| Compound | Space group | Case | Method | Remark | Result | experiment |
|---|---|---|---|---|---|---|
| trigonal S5TeTi3 | P31m, #157 | - | PBEsol+DMFT | - | electronic heat capacity coefficient 3.015 mJ/(mol K²) | - |
| BaZrO3 | R-3c | - | r2SCAN | - | vibrational contribution to the entropy at 50 K 11.5 J/(mol K); vibrational contribution to the entropy at 100 K 38.5 J/(mol K); vibrational contribution to the entropy at 200 K 89.0 J/(mol K); vibrational contribution to the entropy at 298 K 128.0 J/(mol K); vibrational contribution to the entropy at 600 K 206.5 J/(mol K); vibrational contribution to the entropy at 1000 K 268.0 J/(mol K) | BaZrO3 (cubic, Pm-3m): standard entropy = 125 J/(mol K) |
| cubic Fe | Fm-3m, #225 | P = 7.5 GPa | PBEsol | doubtful | mean coefficient of linear thermal expansion at T = 300 K 7.604 ×10⁻⁶ K⁻¹; overall Grueneisen parameter (T = 300 K) 1.997; Cp (300 K) 23.85 J/(mol K); entropy S at T = 298.15 K 24.90 J/(mol K) | Fe (Im-3m) at ambient pressure: Grüneisen parameter = 1.6 (derived from expansion, compressibility and heat capacity), heat capacity = 25.2 J/(mol K) (at STP); Fe (bcc (alpha), Im-3m) at ambient pressure: linear thermal expansion coefficient = 11.7 10⁻⁶/K (298 K); Fe (α, Im-3m) at ambient pressure: standard entropy = 27.28 J/(mol K) (298.15 K) |
| hexagonal CoV | P6_3/mmc, #194 | - | PBEsol+DMFT | - | electronic heat capacity coefficient 13.082 mJ/(mol K²) | - |
| tetragonal ordered CuSn0.5Ge0.5As2 | I-4, #82 | - | r2SCAN | - | energy above the hull (EAH) 40 meV atom⁻¹; cohesive energy per atom 3.33 eV atom⁻¹; density of states at the Fermi level 0.53 per eV per atom; unrenormalized Sommerfeld coefficient γ0 5.00 mJ/(mol K²); crystal density 5.70 g/cc; DFT+SOC formation energy -0.024 eV atom⁻¹ | - |
| tetragonal FeGeSn2Sr | I4mm, #107 | - | PBEsol+DMFT | - | electronic heat capacity coefficient 17.055 mJ/(mol K²) | - |
| rhombohedral FeSb3Te4Y8 | R-3m, #166 | - | PBEsol+DMFT | - | electronic heat capacity coefficient 26.14 mJ/(mol K²) | - |
| CoNi2Ir | I-4m2 | - | r2SCAN | - | energy above the hull (EAH) 14 meV atom⁻¹; cohesive energy per atom 5.30 eV atom⁻¹; density of states at the Fermi level 0.83 per eV per atom; unrenormalized Sommerfeld coefficient γ0 7.84 mJ/(mol K²); crystal density 12.99 g/cc; DFT+SOC formation energy -0.012 eV atom⁻¹ | - |
| orthorhombic Hf3NZr | Immm, #71 | - | r2SCAN | - | energy above the hull (EAH) 112 meV atom⁻¹; cohesive energy per atom 6.65 eV atom⁻¹; density of states at the Fermi level 0.89 per eV per atom; unrenormalized Sommerfeld coefficient γ0 10.45 mJ/(mol K²); crystal density 11.47 g/cc; DFT+SOC formation energy -0.735 eV atom⁻¹ | - |
| hexagonal CrGeHf | P-62m, #189 | - | r2SCAN | - | energy above the hull (EAH) 40 meV atom⁻¹; cohesive energy per atom 5.06 eV atom⁻¹; density of states at the Fermi level 0.45 per eV per atom; unrenormalized Sommerfeld coefficient γ0 3.18 mJ/(mol K²); crystal density 10.24 g/cc; DFT+SOC formation energy -0.482 eV atom⁻¹ | - |
| tetragonal Cr2W | I4/mmm, #139 | - | PBEsol+DMFT | - | electronic heat capacity coefficient 5.328 mJ/(mol K²) | - |
| tetragonal IrV | - | - | PBEsol+DMFT | - | electronic heat capacity coefficient 6.378 mJ/(mol K²) | - |
| Ta3Ni2Pt3 | Immm | - | r2SCAN | - | energy above the hull (EAH) 85 meV atom⁻¹; cohesive energy per atom 6.81 eV atom⁻¹; density of states at the Fermi level 0.80 per eV per atom; unrenormalized Sommerfeld coefficient γ0 15.12 mJ/(mol K²); crystal density 17.49 g/cc; DFT+SOC formation energy -0.528 eV atom⁻¹ | - |
| cubic AlCuNiTi | F-43m, #216 | P = 12 GPa | PBEsol+DMFT | - | electronic heat capacity coefficient 4.988 mJ/(mol K²) | - |
| Th2S3-type O3Ti2 | - | - | r2SCAN+U | - | mean atomic volume Vat (T = 300 K) 9.37 Å3/atom; theoretical density at a temperature of 300 K 5.09 g/cc; static bulk modulus B0 208 GPa; bulk modulus B at 0 K 201 GPa; bulk modulus B at 300 K 197 GPa; isobaric heat capacity at 300 K 94.0 J/(mol K) | bulk modulus = 296 GPa (powder, synchrotron X-ray diffraction in a diamond anvil cell); O3Ti2 (R-3c): volume = 10.53 Å³/atom (diffraction), density = 4.486 g/cm³ (298 K), heat capacity = 97.4 J/(mol K) (298 K) |
| TiTaPt2Al4 | Pmm2 | - | PBEsol+DMFT | - | electronic heat capacity coefficient 15.320 mJ/(mol K²) | - |
| monoclinic Ca2NbO6Ti | P2_1/c, #14 | - | a learned potential, harmonic, on a structure that the potential relaxed and DFT didn't | - | edge ratio ν_high/ν_low of the lowest-lying vibrational band gap predicted by an ML potential (1 for a gapless spectrum) 1.03; ZPE (MLIP) 64.1 meV atom⁻¹; harmonic lattice entropy at 298 K from ML force field phonons 183 J/(mol K) | - |
| CaPtSbO6 | P-31c | - | r2SCAN | - | energy above the hull (EAH) 59 meV atom⁻¹; cohesive energy per atom 4.63 eV atom⁻¹; density of states at the Fermi level 0.49 per eV per atom; unrenormalized Sommerfeld coefficient γ0 10.35 mJ/(mol K²); crystal density 6.36 g/cc; DFT+SOC formation energy -1.606 eV atom⁻¹ | - |
| monoclinic Fe3O16P4 | P2_1/c, #14 | - | r2SCAN+U | - | energy above the hull (EAH) 148 meV atom⁻¹; density of states at the Fermi level 0.23 per eV per atom; unrenormalized Sommerfeld coefficient γ0 12.7 mJ/(mol K²); crystal density 3.21 g/cc | - |
| monoclinic CsNiPaS3 | P2_1/m, #11 | - | r2SCAN+rVV10 | - | energy above the hull (EAH) 42 meV atom⁻¹; cohesive energy per atom 5.13 eV atom⁻¹; density of states at the Fermi level 0.37 per eV per atom; unrenormalized Sommerfeld coefficient γ0 5.22 mJ/(mol K²); crystal density 5.47 g/cc; DFT+SOC formation energy -1.505 eV atom⁻¹ | - |
| tetragonal Ba2CuO8Pd5 | P-4m2, #115 | - | PBEsol+DMFT | - | electronic heat capacity coefficient 12.29 mJ/(mol K²) | - |
| Ca8Pt2Bi | C2/m | - | r2SCAN | - | energy above the hull (EAH) 76 meV atom⁻¹; cohesive energy per atom 3.40 eV atom⁻¹; density of states at the Fermi level 0.51 per eV per atom; unrenormalized Sommerfeld coefficient γ0 13.2 mJ/(mol K²); crystal density 4.46 g/cc; DFT+SOC formation energy -0.627 eV atom⁻¹ | - |
| monoclinic ordered Sr0.5Ca0.5N | C2/m, #12 | - | r2SCAN, harmonic | - | upper edge divided by lower edge of the lowest-frequency gap in the r2SCAN phonon spectrum (set to 1 without a gap) 3.09; phonon zero-point energy computed with the r2SCAN functional 53.8 meV atom⁻¹; harmonic vibrational entropy at 298 K from r2SCAN 50.0 J/(mol K) | - |
| orthorhombic SbSe | Cmce, #64 | - | r2SCAN+D4, harmonic | - | upper edge divided by lower edge of the lowest-frequency gap in the r2SCAN phonon spectrum (set to 1 without a gap) 1.17; phonon zero-point energy computed with the r2SCAN functional 21.4 meV atom⁻¹; harmonic vibrational entropy at 298 K from r2SCAN 88.0 J/(mol K) | - |
| orthorhombic Co3Ga3V2 | Immm, #71 | - | r2SCAN | - | energy above the hull (EAH) 103 meV atom⁻¹; cohesive energy per atom 4.21 eV atom⁻¹; density of states at the Fermi level 0.39 per eV per atom; unrenormalized Sommerfeld coefficient γ0 7.44 mJ/(mol K²); crystal density 8.36 g/cc | - |
| trigonal C2In3Y9 | P-3m1, #164 | - | r2SCAN | - | energy above the hull (EAH) 1 meV atom⁻¹; cohesive energy per atom 4.85 eV atom⁻¹; density of states at the Fermi level 0.49 per eV per atom; unrenormalized Sommerfeld coefficient γ0 16.1 mJ/(mol K²); crystal density 5.47 g/cc | - |
| La5Sb4As | I4/mmm | - | r2SCAN+rVV10 | - | energy above the hull (EAH) 21 meV atom⁻¹; cohesive energy per atom 5.10 eV atom⁻¹; density of states at the Fermi level 0.07 per eV per atom; unrenormalized Sommerfeld coefficient γ0 1.6 mJ/(mol K²); crystal density 6.18 g/cc; DFT+SOC formation energy -1.567 eV atom⁻¹ | - |
| AlB2-type B2Cr | - | - | r2SCAN | - | constant-volume heat capacity at 50 K 1.8 J/(mol K); constant-volume heat capacity at 100 K 12.0 J/(mol K); constant-volume heat capacity at 200 K 32.1 J/(mol K); constant-volume heat capacity at 298 K 46.2 J/(mol K); constant-volume heat capacity at 600 K 64.5 J/(mol K); constant-volume heat capacity at 1000 K 70.8 J/(mol K) | heat capacity = 12.24 cal/(mol K) (293 K) |
| hexagonal C2GaHf3 | P6_3/mmc, #194 | - | r2SCAN | - | vibrational contribution to the entropy at 50 K 14.4 J/(mol K); vibrational contribution to the entropy at 100 K 50.4 J/(mol K); vibrational contribution to the entropy at 200 K 111.0 J/(mol K); vibrational contribution to the entropy at 298 K 156.6 J/(mol K); vibrational contribution to the entropy at 600 K 249.6 J/(mol K); vibrational contribution to the entropy at 1000 K 323.4 J/(mol K) | - |
| RbMoSeO6 | P312 | - | PBEsol+DMFT | - | electronic heat capacity coefficient 5.040 mJ/(mol K²) | - |
| tetragonal AlCrMn2 | P4/mmm, #123 | - | PBEsol+DMFT | - | electronic heat capacity coefficient 13.688 mJ/(mol K²) | - |
| monoclinic N3SnSr2Y | C2/m, #12 | - | PET-MAD, harmonic, at constant volume, on a structure that the potential relaxed and DFT didn't | - | harmonic phonon heat capacity at 298 K calculated with a machine-learned potential 151.2 J/(mol K) | - |